Calculated properties

We ran DFT-r2SCAN on a (210) slab of inverse Heusler Fe2CoGe and found that its work function φ is 4.34 eV.
When a (10-10) slab of hexagonal FeSn is calculated with DFT-r2SCAN, the work function φ is 4.32 eV. Measurements on FeSn (hexagonal kagome (alternating Fe3Sn and Sn2 layers), P6/mmm) find a work function of 4.1 eV (film, (0001) face, secondary electron cut-off photoemission).
We ran DFT-r2SCAN on the (100) surface of LiTiPd6 in P4/mmm and found that its work function φ is 3.91 eV.
We ran DFT-r2SCAN on a (110) slab of Mg2TiRh5B2 in P4/mbm (outermost layer half a layer of Ti, subsurface MgRh2) and found that its work function φ is 3.37 eV.
We ran DFT-r2SCAN on a (100) slab of Zr6ZnIn5 in Cmmm and found that its work function φ is 3.90 eV.
We ran DFT-r2SCAN on a (103) slab of CaPt2Al2 in I4/mmm (outermost layer Al, subsurface Pt) and found that its work function φ is 3.90 eV.
When a (100) film of MgHf2Ni2 (about 7 Å thick (on the ordered crystal's own axes), with Zr for the outermost Hf) is calculated with DFT-PBEsol, the work function φ is 3.81 eV.
We ran DFT-r2SCAN on a (100) slab of Zr2Nb2C3 in C2/m (outermost layer C, subsurface Zr) and found that its work function φ is 5.56 eV.
When the (110) surface of TiNb2Sn in F-43m (7.0 Å film) is calculated with DFT-PBEsol, the work function φ is 4.37 eV.
When a (100) slab of thiospinel CuCr2S4 (outermost layer Cu, subsurface Cr2S4) is calculated with DFT-r2SCAN, the work function φ is 5.59 eV.
When a (100) slab of rock-salt LaS in Fm-3m is calculated with DFT-r2SCAN, the work function φ is 2.07 eV. Experimentally, LaS (phase not stated) has a work function of 4.15 eV (1700 K, thermionic emission).
When the (10-11) surface of Cr2Ru3Al in P-3m1 is calculated with DFT-r2SCAN, the work function φ is 4.18 eV.
When a (013) slab of NbNiAl in Imma is calculated with DFT-r2SCAN, the work function φ is 4.22 eV.
We ran AM05 on a (10-10) slab of α-AgAlO2 (5.0 Å thick film) and found that its work function φ is 4.88 eV.
When a (151) slab of Fe5Co in Cmmm is calculated with DFT-r2SCAN, the work function φ is 4.44 eV.
When a (101) slab of HfFe4Al8 in I4/mmm (outermost layer Al, subsurface Fe2Al2) is calculated with DFT-r2SCAN, the work function φ is 4.26 eV.
When the (110) surface of TaTcIrAl in F-43m (10.9 Å film) is calculated with DFT-PBEsol, the work function φ is 4.70 eV.
When a (100) slab of Nb2CuSi2 in P4/mbm is calculated with DFT-r2SCAN, the work function φ is 4.34 eV.
When a (001) slab of Zr2Pt2GaBi in I-42d (outermost layer 2 Pt, subsurface Zr2GaBi) is calculated with DFT-r2SCAN, the work function φ is 4.20 eV.
We ran DFT-r2SCAN on a (010) slab of La3GaO in C2/m (8.7 Å thick film) and found that its work function φ is 2.61 eV.
We ran HSEsol+SOC on a (11-20) slab of La2RhSe in R-3m (4.1 Å thick film) and found that its work function φ is 2.90 eV.
We ran DFT-r2SCAN on a (110) slab of Sr5Ag2Zn in I4/mcm (outermost layer half a layer of Sr2Zn2, subsurface 2 Sr) and found that its work function φ is 2.56 eV.
We ran WC on a (0001) slab of D019 MoCo3 (8.1 Å thick film) and found that its work function φ is 4.87 eV.
When a (110) slab of Mn4FeAs4 in I4/m is calculated with DFT-r2SCAN, the work function φ is 4.64 eV.